Calculated properties

r²SCAN run on monoclinic niobium dioxide [C2/m] finished: bulk modulus K = 181 GPa; vs experiment: NbO2 (distorted rutile (alpha), I41/a): bulk modulus = 236 GPa (single crystal, ultrasonic measurements)
r²SCAN run on Hf9Ti2Sn5O32 [P2] finished: mean atomic volume = 11.9 Å³ per atom
PBEsol+SOC run on CsCl-type MnPd, applied [110]–[001] shear of +3.6% (remark: not the ground state) finished: mean density of states in a window of roughly ±0.2 eV centred on E_F = 0.580 states/eV per atom, maximum site-projected spin moment = 3.915 μ_B, maximum absolute local orbital moment = 0.027 μ_B; vs experiment: unstrained MnPd (P4/mmm): ordered moment = 4.4 μB (for Mn, neutron diffraction)
r²SCAN run on orthorhombic Ba4Ni3CoS8 [Amm2] finished: mean atomic volume = 22.6 Å³ per atom
r²SCAN run on hexagonal Tb2Mn12P7 [P-6] finished: g(E_F) = 0.53 per eV per atom
PBEsol run on orthorhombic Ti6HfNb2In3 [Cmmm] finished: frequency of the lowest Γ-point optical mode (negative values denote imaginary frequencies) = 43.72 cm⁻¹
r²SCAN+rVV10 run on hexagonal Ba4RuCuZn2 [P-6m2] finished: shear modulus of elasticity = 5.7 GPa, E = 15.6 GPa, Poisson's ratio = 0.37, calculated density = 4.87 g/cm3, modulus of hydrostatic compression = 17.6 GPa, universal elastic anisotropy index = 3.8
PBE0 run on monoclinic PtSnMoS6 [C2] finished: calculated VBM–CBM gap = 1.10 eV
r²SCAN run on tetragonal Cu2MgSbS4 [I-42m] finished: real part of the relative permittivity at 633 nm = 8.7, imaginary relative permittivity (2nk) at 633 nm = 2.5
r²SCAN run on monoclinic Li4GaRuO6 [C2] finished: calculated VBM–CBM gap = 1.46 eV
r²SCAN+rVV10 shifted to the HSE06 gap run on C14H19NO [Pc] finished: principal refractive index at 589 nm (28° from a) = 1.68, index of refraction along b at a wavelength of 589 nm = 1.70, principal index of refraction at λ = 589 nm with vibration direction 45° from c = 1.79
r²SCAN + SOC run on rhombohedral LaNiPt2 [R-3m] finished: Pt orbital magnetic moment (spin quantization axis along a) = 0.023 μ_B
r²SCAN run on InGa2Sn [Cmcm] finished: number of electrons in occupied 4p states per Ga atom = 1.9, centre of gravity of the occupied Ga 4p states with respect to the Fermi energy = -3.93 eV, number of electrons in occupied 5s states per Sn atom = 1.4, centre of gravity of the occupied Sn 5s states with respect to the Fermi energy = -6.84 eV, number of electrons in occupied 5p states per Sn atom = 2.4, centre of gravity of the occupied Sn 5p states with respect to the Fermi energy = -3.35 eV
r²SCAN+rVV10 run on melt-quenched amorphous Si0.7Ca0.24Al0.06O0.41N0.88 (remark: a learned potential made the glass) finished: ε_∞ = 3.53, static dielectric constant ε_0 = 9.12
r²SCAN run on CuAl5Se8 [P-42m], at 600 K finished: heat-carrier mean free path (median) = 46 nm, median group velocity v_g of the heat carriers = 2.2 km/s, κ-weighted median phonon relaxation time = 19 ps
PBEsol + SOC run on rhombohedral Hf2PSe2 [R-3m] finished: Δ_SC = 0.030 meV, London magnetic penetration depth = 59 nm, coherence length ξ = 3400 nm, γ (with electron-phonon mass enhancement) = 4.3 mJ/(K² mol of formula units), sum of the spin-up and spin-down DOS at the Fermi energy = 0.26 per eV per atom, intraband plasma frequency Ω_p = 3.9 eV
r²SCAN + SOC run on hexagonal MgNi2 [P6_3/mmc] finished: magnetocrystalline anisotropy K = 0.14 MJ/m³, magnetocrystalline anisotropy energy = 0.016 meV per magnetic atom, spin magnetization = 0.24 T
r²SCAN run on monoclinic CaPuO2Br [P2_1/m] finished: Pu-site μ_spin magnitude (incl. SOC) = 4.00 μ_B
r²SCAN+U and HSE06 run on BiNi2BP2O10 [P21/m] finished: frequency ω of the strongest infrared-active mode = 1014 cm⁻¹, IR intensity of the most intense mode = 2204 km/mol, total IR intensity = 13471 km/mol, largest ω_LO among the polar modes = 1192 cm⁻¹
r²SCAN run on cubic YPt4Au [F-43m] (remark: metallic, and in good metals electrons carry most of the heat) finished: electronic thermal conductivity LσT at 300 K (Wiedemann–Franz) = 30 W m⁻¹ K⁻¹, B/G = 2.48, speed of longitudinal sound waves = 4.22 km/s, speed of sound (transverse waves) = 2.16 km/s, average elastic wave velocity v_m = 2.42 km/s, Debye temperature θ_D = 276 K, minimum lattice contribution to the thermal conductivity = 0.70 W m⁻¹ K⁻¹
r²SCAN+rVV10 run on monoclinic NiSbSe4 [P2/m] (remark: metallic, and in good metals electrons carry most of the heat) finished: B/G = 1.84, speed of longitudinal sound waves = 3.38 km/s, speed of sound (transverse waves) = 1.90 km/s, average elastic wave velocity v_m = 2.11 km/s, Debye temperature θ_D = 221 K, minimum lattice contribution to the thermal conductivity = 0.50 W m⁻¹ K⁻¹
r²SCAN+rVV10, against HSE06's band edges run on monoclinic Pb2Ti3O8 [C2/m], silver incorporated on the lead sublattice finished: defect acceptor level above the valence band edge = 0.50 eV, depth ΔE of the deepest defect level from the closer of E_c and E_v = 0.50 eV
r²SCAN+rVV10 run on monoclinic In(HF2)F2 [C2/c] finished: energy above hull (E_hull) = 68 meV per atom, cohesive energy per atom = 3.81 eV/atom, calculated density = 4.59 g/cm3
LDA run on tetragonal Al2S2Te [I4_1md] (remark: doubtful) finished: directionally averaged hole effective mass (harmonic mean) = 1.684 m0
r²SCAN run on monoclinic Ag3AsS2Te2 [C2] finished: mean distance between the arsenic site and the 2 closest atoms = 2.220 Å
r²SCAN+U run on zincochromite (zinc chromite) finished: energy above hull (E_hull) = 0.0 meV per atom, calculated density = 5.36 g/cm3; vs experiment: density = 5.29 g/cm³ (298 K)
r²SCAN+U run on rhombohedral Na2CdNiCl6 [R3] finished: electron density-of-states effective mass = 8.7 m0, conduction-band effective DOS at 300 K = 6.4e+20 per cm³, gap to the next-higher conduction band in the same spin channel = 0.02 eV, effective mass (holes) = 21 m0, effective hole mass for density of states calculations = 18 m0, 300 K effective density of valence-band states N_V = 1.9e+21 per cm³
r²SCAN run on Ag2Zn2Ga [C2/c] finished: Ag–Zn nearest-neighbor distance = 2.73 Å, Zn–Ga nearest-neighbor distance = 2.73 Å
r²SCAN+rVV10 run on orthorhombic Pb2SrS3 [Immm] finished: directionally averaged hole effective mass (harmonic mean) = 0.274 m0
r²SCAN+rVV10 with HSE06 band edges run on tetragonal In2GeSe [I-42d], nitrogen incorporated on the selenium sublattice finished: (0/−1) defect level above the top of the valence band = 0.04 eV, (0/−1) defect level below the bottom of the conduction band = 0.45 eV
r²SCAN with HSE06 band edges run on tetragonal LiCuO [I4/mmm], oxygen interstitial, growth conditions giving the lowest defect formation energy finished: charge-state -1 formation energy (E_F at the VB maximum) = 2.24 eV, charge-state -2 formation energy (E_F at the VB maximum) = 4.42 eV
r²SCAN+rVV10 run on monoclinic Sn2SBrCl [P2/c] finished: electron effective mass along an axis tilted 3 degrees from [101] = 0.24 m0, effective electron mass in the b direction = 0.38 m0, electron effective mass along an axis tilted 6 degrees from [10−1] = 0.57 m0